DFT results

Q: What does GFN1-xTB (tight binding) give for Sn3SiGe4 (space group Amm2) (+1% biaxial strain in the (100) plane)?
A: The lowest optical phonon at the zone centre (negative if imaginary) is 35.05 cm⁻¹.

Task: estimate the DFT-HSE06 result for AlHfInTa (space group No. 99).
Answer: lowest optical phonon at the zone centre (negative if imaginary) 88.69 cm⁻¹

Task: estimate the DFT-r2SCAN result for CdHg2Se5Zn2 (space group No. 119) (+1% (001) biaxial strain).
Answer: lowest optical phonon at the zone centre (negative if imaginary) 21.00 cm⁻¹

Task: estimate the DFT-r2SCAN result for AgAuCa2Te6Y2 (space group No. 38) (-2% (001) biaxial strain).
Answer: lowest optical phonon at the zone centre (negative if imaginary) 13.78 cm⁻¹

Task: estimate the HSE06+D3 result for Mg2Al2S3Te2 (space group P-3m1) (-1.6% biaxial strain in the (0001) plane).
Answer: lowest optical phonon at the zone centre (negative if imaginary) 30.24 cm⁻¹

Task: estimate the DFT-PBEsol result for BIn3P4 (space group No. 115).
Answer: lowest optical phonon at the zone centre (negative if imaginary) 47.23 cm⁻¹

Q: What does MACE-MPA-0 (machine-learned potential) give for Cu7Sn (space group Fm-3m)?
A: The lowest optical phonon at the zone centre (negative if imaginary) is 79.41 cm⁻¹.

Task: estimate the GAM result for BiCsSTe (space group No. 160).
Answer: lowest optical phonon at the zone centre (negative if imaginary) 17.12 cm⁻¹, mean electronic relative permittivity 9.010 and long-wavelength refractive index (mean over directions) 3.002

Q: What does HISS give for Al2N5Sc2Y (space group No. 160) (-1.5% (0001) biaxial strain)?
A: The lowest optical phonon at the zone centre (negative if imaginary) is 121.1 cm⁻¹.

Task: estimate the SevenNet-0 (machine-learned potential) result for ZrMnCoGe (space group F-43m) (+1.5% biaxial strain in the (001) plane).
Answer: lowest optical phonon at the zone centre (negative if imaginary) 80.95 cm⁻¹

Task: estimate the SevenNet-l3i5 (machine-learned potential) result for MgSe3Zn2 (space group No. 36).
Answer: lowest optical phonon at the zone centre (negative if imaginary) 48.74 cm⁻¹

Task: estimate the PET-OMat-S (machine-learned potential) result for O8PbSrV2 (space group No. 147).
Answer: lowest optical phonon at the zone centre (negative if imaginary) -55.40 cm⁻¹

Q: What does SevenNet-0 (machine-learned potential) give for Co2FePb (space group No. 225)?
A: The lowest optical phonon at the zone centre (negative if imaginary) is 138.8 cm⁻¹.

Task: estimate the DFT-r2SCAN result for AlAuS2 (space group No. 122).
Answer: lowest optical phonon at the zone centre (negative if imaginary) -50.47 cm⁻¹

Task: estimate the optB86b-vdW result for Cu5La (space group No. 216).
Answer: lowest optical phonon at the zone centre (negative if imaginary) 86.34 cm⁻¹

Task: estimate the DFT-PBEsol result for HNaRb2Te (space group No. 123).
Answer: lowest optical phonon at the zone centre (negative if imaginary) -48.63 cm⁻¹, mean electronic relative permittivity 4.376 and long-wavelength refractive index (mean over directions) 2.092

Q: What does PET-OMat-S (machine-learned potential) give for AsGaHf (space group No. 129)?
A: The lowest optical phonon at the zone centre (negative if imaginary) is 48.02 cm⁻¹.

Q: What does DFT-r2SCAN give for Y3PdAg2 (space group P-3m1) (on the lattice of Y3PdZn2)?
A: The lowest optical phonon at the zone centre (negative if imaginary) is 46.45 cm⁻¹.

Q: What does PET-MAD-S 1.6 (machine-learned potential) give for CaHfN2 (space group No. 166)?
A: The lowest optical phonon at the zone centre (negative if imaginary) is 149.2 cm⁻¹.

Task: estimate the vdW-DF-C09 result for BI3 (space group No. 176) (under 2 GPa).
Answer: lowest optical phonon at the zone centre (negative if imaginary) 43.52 cm⁻¹

Q: What does MACE-MPA-0 (machine-learned potential) give for CoGe4Ni (space group No. 166)?
A: The lowest optical phonon at the zone centre (negative if imaginary) is 70.06 cm⁻¹.

Q: What does DFT-r2SCAN give for AlInScSn (space group No. 47)?
A: The lowest optical phonon at the zone centre (negative if imaginary) is 48.60 cm⁻¹.

Q: What does DFT-r2SCAN give for AlGaTe3 (space group No. 9) (-2% (100) biaxial strain)?
A: The lowest optical phonon at the zone centre (negative if imaginary) is 38.14 cm⁻¹.

Task: estimate the rVV10 result for MoSSe (space group No. 31).
Answer: lowest optical phonon at the zone centre (negative if imaginary) 22.55 cm⁻¹

Q: What does DFT-PBEsol give for Na2ZnO2 (space group I4/mmm)?
A: The lowest optical phonon at the zone centre (negative if imaginary) is 114.9 cm⁻¹, the mean electronic relative permittivity is 3.286, the mean lattice thermal conductivity at 300 K is 4.688 W/(m K), the lattice thermal conductivity across the c axis at 300 K is 4.378 W/(m K), the lattice thermal conductivity along the c axis at 300 K is 5.306 W/(m K) and the mean lattice thermal conductivity at 300 K with a single isotope of each element is 4.770 W/(m K).

Q: What does DFT-PBEsol give for Co4MgZr (space group No. 216)?
A: The lowest optical phonon at the zone centre (negative if imaginary) is 158.4 cm⁻¹.

Q: What does DFT-PBEsol give for AlBa2Zn (space group No. 123)?
A: The lowest optical phonon at the zone centre (negative if imaginary) is -28.29 cm⁻¹.

Q: What does DFT-PBEsol give for InLiS2 (space group No. 164)?
A: The lowest optical phonon at the zone centre (negative if imaginary) is 130.4 cm⁻¹, the mean electronic relative permittivity is 6.976, the mean lattice thermal conductivity at 300 K is 2.086 W/(m K), the lattice thermal conductivity across the c axis at 300 K is 2.429 W/(m K), the lattice thermal conductivity along the c axis at 300 K is 1.397 W/(m K) and the mean lattice thermal conductivity at 300 K with a single isotope of each element is 2.090 W/(m K).
In the lab, InLiS2 (Pna21) shows a thermal conductivity of 0.076 W/(cm K) and a thermal conductivity of 7.6 W/(m K) (along c, 300 K).

Task: estimate the DFT-r2SCAN result for InNa2S3ScSe (space group No. 6).
Answer: lowest optical phonon at the zone centre (negative if imaginary) 78.86 cm⁻¹, mean electronic relative permittivity 5.775 and long-wavelength refractive index (mean over directions) 2.403

Task: estimate the DFT-r2SCAN result for Ti4MoWC4 (space group Pm) (+0.75% biaxial strain in the (001) plane).
Answer: lowest optical phonon at the zone centre (negative if imaginary) 127.4 cm⁻¹

Task: estimate the HSE06+D3(BJ) result for ordered GaSe0.75S0.25 (space group No. 8).
Answer: lowest optical phonon at the zone centre (negative if imaginary) 62.17 cm⁻¹

Task: estimate the AM05 result for CaCu2Sn2 (space group No. 12).
Answer: lowest optical phonon at the zone centre (negative if imaginary) 98.24 cm⁻¹